Simulation summary

r2SCAN+rVV10 run on Pm-3m TmMg (100) grown on Cmc2_1 K2S3 (010) finished: shortest nearest-neighbor distance across the interface = 2.72 Å, interfacial dipole energy = -1.10 eV
DFT (PBEsol) run on LiAlSe2 (lithium aluminum selenide) [I-42d] finished: bulk elastic modulus = 40 GPa
r2SCAN+rVV10 run on La4AsS3 [Pm-3m] finished: bare plasma frequency ω_pl = 4.74 eV, r.m.s. Fermi speed = 7.12 ×10⁵ m/s, ρλ = 15.8 ×10⁻¹⁶ Ω m²
HSE06, with r2SCAN's spin-orbit correction run on KSbO2 [C2/c], light: 405, lifetime: 1, gap: HSE06, bands: semilocal finished: calculated band-gap energy (E_g) in the PV cell = 2.82 eV
r2SCAN meta-GGA run on LiEu2CN2Br3 [Fd-3m] finished: shortest C–N bond length = 1.23 Å, shortest Eu–N bond length = 2.55 Å, shortest Li–Br bond length = 2.77 Å
DFT (PBEsol) run on TmPO4 [I41/amd] finished: second-order elastic constant C33 = 389 GPa, second-order elastic constant C44 = 82.4 GPa, second-order elastic constant C66 = 22.3 GPa [expt.: C44 = 67 GPa (zircon, earlier measurement), C66 = 16 GPa (zircon, earlier measurement)]
r2SCAN+rVV10 run on Ba2SnTe3 (barium tin telluride) [P-3m1] finished: frequency of the highest phonon mode = 144 cm-1, highest zone-centre LO frequency = 144 cm-1, arithmetic mean of the phonon frequencies = 78 cm-1, θ_D (from mean phonon frequency) = 149 K, largest phonon band gap = 0 cm-1, zero-point vibrational energy (ZPVE) = 14.5 meV/atom
r2SCAN with spin–orbit coupling run on IrBiAs (iridium bismuth arsenide) [P2_1/c], n-type carriers (remark: The undoped crystal's own electrons and holes change the coefficient by 10 μV/K or more up to 10¹⁹ per cm³ at 300 K, up to 10¹⁹ at 600 K and up to 10²⁰ at 900 K, and the second set's often at heavier doping and lower temperature too. Those values, of which some even have their sign reversed, hang on the gap, and on giving electrons and holes the same relaxation time. r2SCAN usually makes a gap too narrow. HSE06 gives these bands a gap of 0.35 eV) finished: (S²σ/τ)_max at T = 300 K = 7.4 ×10¹⁰ W/(m K² s), (S²σ/τ)_max at T = 600 K = 23 ×10¹⁰ W/(m K² s), (S²σ/τ)_max at T = 900 K = 40 ×10¹⁰ W/(m K² s)
r2SCAN+rVV10 run on TaRuSe4 [Pmn21] finished: Ru 4d electron count per atom (filled states) = 6.9, Ru 4d-band center vs. E_F (occupied states) = -2.94 eV, Ta 5d electron count per atom (filled states) = 3.8, Se 4p electron count per atom (filled states) = 4.3, Se 4p-band center vs. E_F (occupied states) = -3.32 eV
r2SCAN meta-GGA run on SrMgF4 (strontium magnesium fluoride) [Cmc2_1], (100) face, top layer SrMgF4, then SrMgF4 finished: γ_surf = 0.75 J m-2
r2SCAN meta-GGA run on Mg2CoGa intermetallic [P6_3/mmc] finished: magnetization M = 0.00 μB per atom
r2SCAN meta-GGA run on NaMg2RhH8 [P-3m1] finished: electron band mass = 0.55 mₑ
r2SCAN+U run on Mn2SnF8 (manganese tin fluoride) [C2/m] finished: E_f = -2.83 eV/atom
r2SCAN meta-GGA run on Zr4PdGa [I422] finished: unscreened intraband plasma energy = 2.77 eV, lowest unscreened intraband plasma energy over electric-field directions = 2.15 eV, lowest plasmon excitation energy = 15.95 eV, Q_LSP (−ε′/ε″) at 633 nm = 0.42, fraction of incident sunlight absorbed by an opaque specimen = 36 %, luminous transmittance of a 10 nm thick film = 27 %
r2SCAN+rVV10 with HSE06 band edges run on Sr2SnS4 [Ama2], Li on Sr's site, site 4b at 0.25 0.19 0.46, in the growth that favours it most (remark: further charges may be stable) finished: defect formation energy E^f for a mid-gap Fermi level = 0.32 eV
r2SCAN+rVV10 with HSE06 band edges run on ZnSiSb2 [I-42d], Sb on Zn's site, in the growth that favours it most (remark: further charges may be stable) finished: defect formation energy E^f for a mid-gap Fermi level = 2.31 eV